Task: estimate the DFT-r2SCAN result for CoMn2Zn in F-43m (remark: not the ground state).
Answer: V/N 12.9 Å³ per atom

Task: estimate the WC result for B4 magnesium selenide (under biaxial strain of -2.4% in the (10-10) plane).
Answer: V/N 25.6 Å³ per atom

Q: What does DFT-r2SCAN give for In2Mg6Sr in P4/mmm?
A: The V/N is 25.8 Å³ per atom.

Task: estimate the DFT-PBEsol result for BaO8Sr3 in Fmmm (uniaxial [001] strain of -1%).
Answer: V/N 15.5 Å³ per atom

Task: estimate the DFT-r2SCAN result for Ruddlesden-Popper strontium orthotitanate in I4/mmm.
Answer: V/N 13.6 Å³ per atom
In experiments on it, the volume is 13.58 Å³/atom (diffraction).

Task: estimate the DFT-r2SCAN result for Al5IrPa in P4/mmm.
Answer: V/N 18.3 Å³ per atom

Q: What does DFT (LDA) give for KSi (potassium silicide) in P3m1?
A: The V/N is 31.8 Å³ per atom.
Experiment gives KSi (P-43n) a volume of 31.40 Å³/atom (293 K, diffraction).

Q: What does SevenNet-0 (machine-learned potential) give for CrRu2Rh6 in C2/m?
A: The V/N is 14.0 Å³ per atom.